Calculated properties

Li3OBr antiperovskite, negative charge carriers (e⁻) by HSE06 + SOC → Seebeck coefficient at 600 K (doping 1e+18 per cm³) -588 μV/K, Seebeck coefficient at 600 K (doping 1e+19 per cm³) -391 μV/K, Seebeck coefficient at 600 K (doping 1e+20 per cm³) -203 μV/K, Seebeck coefficient at 600 K (doping 1e+21 per cm³) -72 μV/K
Pm-3m ScAl3(110) on Fm-3m Rb2O(110), fit 3 by r²SCAN+rVV10 with HSE06 band edges (remark: this method failed a lab check: a barrier's change between two metals on one substrate) → electron barrier 0.572 eV, hole barrier 2.17 eV
C13H23BN2 (space group P21) by r²SCAN+rVV10 → elastic constant (C46) -0.7 GPa
Nb3W3Mo2 (space group Immm), neutral nitrogen at an interstitial site (N_i), supercell of 32 atoms by PBEsol → density of states within about 0.4 eV of the Fermi level 0.490 states/eV per atom
rhombohedral BiAlO3 (space group R3c), V substituting for Al, 7.14% V by r2SCAN → lattice constant a 5.389 Å, lattice constant c 13.39 Å, mean distance from the doped site to its 6 nearest neighbours 2.000 Å, change in volume per atom 0.829 %
CaMgGa (space group P-62m) by r2SCAN → elastic constant (C11) 69.6 GPa, elastic constant (C12) 18.4 GPa, elastic constant (C13) 42.5 GPa, elastic constant (C33) 37.7 GPa, elastic constant (C44) 46.2 GPa
Ba2Mg3In (space group R-3m) by r2SCAN → reflectance (450 nm) 48 %, reflectance (550 nm) 57 %, reflectance (633 nm) 60 %, reflectance (650 nm) 60 %
CaAg(010)/SrMg2Bi2(0001) interface by r²SCAN+rVV10 → shortest distance across 2.92 Å, interface dipole -0.815 eV
Cd2SeS (space group P-4m2), selenium-on-cadmium antisite defect (Se_Cd), at the defect's most favorable μ limit by r²SCAN+rVV10 with HSE06 band edges (remark: further charges may be stable) → formation energy with Fermi level in mid gap 1.60 eV
Pd4AuTe8 (space group R-3m) by r²SCAN+rVV10 → interband ε2 (3 eV) 7.8, interband ε2 (5 eV) 4.3
Ca2LaNbO6 (space group R3) by r²SCAN shifted to the HSE06 gap → refractive index at 589 nm (across c) 2.05, refractive index at 589 nm (along c) 1.99
Ti2MnFeIr2Al2 (space group P-4m2) by r2SCAN → states at Fermi level with spin-orbit coupling 0.50 per eV per atom, cohesive energy with spin-orbit coupling 5.38 eV/atom
C13H15ClN4O3 (space group P1) by r²SCAN+rVV10 → hole mass (at 4° from a) 18 m_e, hole mass (at 5° from the normal to the ab plane) 50 m_e
Au by MS2 → longitudinal speed of sound 3.31 km/s, transverse speed of sound 1.15 km/s, Debye temperature 150 K [lab value: longitudinal speed of sound 3.24 km/s (polycrystal, 295 K), transverse speed of sound 1.2 km/s (polycrystal, 295 K), Debye temperature 175 K (resistivity, electrical conductivity)]
Ca7Be (space group P-6m2) by r2SCAN → volume 38 Å³/atom
BaZnF4 (space group Cmc21), (110) surface, ending in F over Ba by r2SCAN → outer atoms move out from slab middle (F) -0.19 Å
BiGaAl2Se6 (space group C2/c) by r²SCAN+rVV10 and r²SCAN → mean longitudinal polar phonon 21 meV
Cs3HgH5 (space group I4/mcm) by r2SCAN → distance to the next valence band 0.84 eV
Ga5AlN2As4 (space group Cm), +3% [001] uniaxial strain by SCAN → density of states within about 0.4 eV of the Fermi level 0.028 states/eV per atom
SrAl2O4 (space group P21/m), (001) facet by r2SCAN → surface energy 1.1 J/m2
ScP2S6 (space group R3), at T = 300 K by r²SCAN+rVV10 → median free path (heat carriers) 33 nm, median speed (heat carriers) 2.4 km/s, median lifetime (heat carriers) 13 ps
SnSbO4 (space group Cmmm), at 300 K by r2SCAN → isochoric heat capacity 2.56 MJ/(m³ K), cubic forces at classical thermal displacements percent of harmonic 14
RbZnBe3F9 (space group P-6c2), at T = 300 K by r2SCAN → cubic forces at classical thermal displacements percent of harmonic 20
Sr3BiN(100)/SrO(100) interface by r²SCAN+rVV10 → work of separation 0.775 J/m², shortest distance across 2.51 Å, interface dipole 0.556 eV
Cu2NiO4 (space group C2/c) by r²SCAN+U → energy above hull 143 meV/atom, density 6.11 g/cm³
CsTlCl4 (space group P21/c) by r²SCAN+rVV10 → mean Bader basin volume (Cs) 37.9 Å³, mean Bader basin volume (Tl) 21.9 Å³, mean Bader basin volume (Cl) 33.8 Å³
LiAgHgSiS4 (space group Pc) by SevenNet-l3i5 (machine-learned potential) → shear modulus (Hill average) 14.48 GPa, Young's modulus (Hill average) 38.92 GPa, Poisson's ratio (Hill average) 0.344, longitudinal speed of sound in a polycrystal 3.722 km/s, transverse speed of sound in a polycrystal 1.815 km/s, elastic Debye temperature 215.7 K
LuY3S4 (space group C2/m) by r2SCAN → permittivity at 633 nm (ε1) -8.0, permittivity at 633 nm (ε2) 1.9
Tm4Ir7Ge6 (space group Im-3m) by r2SCAN → electrons per atom (filled shells, Tm 5d) 2.2, band centre from the Fermi level (filled shells, Tm 5d) -3.65 eV, electrons per atom (filled shells, Ir 5d) 8.0, band centre from the Fermi level (filled shells, Ir 5d) -3.07 eV, electrons per atom (filled shells, Ge 4s) 1.3, band centre from the Fermi level (filled shells, Ge 4s) -9.55 eV
Bi2InTe4 (space group R-3m) by r²SCAN+rVV10 → shear modulus 13.7 GPa, Young's modulus 36.1 GPa, Poisson ratio 0.32, density 7.43 g/cm³, hydrostatic bulk modulus 32.0 GPa, universal anisotropy index 1.7
Cu(111)/La-terminated X1 oxyorthosilicate-type La2SiO5(010) interface by r²SCAN+rVV10 (remark: this method failed a lab check: a work of adhesion's change between two substrates) → work of separation 0.86 J/m², work of adhesion (at most twice the metal's surface energy) 0.86 J/m², contact angle 122 degrees
BaSr2CaSb2O (space group I4mm), at T = 600 K by r²SCAN+rVV10 → frequency below which heat is carried (50%) 41 cm-1, frequency below which heat is carried (90%) 134 cm-1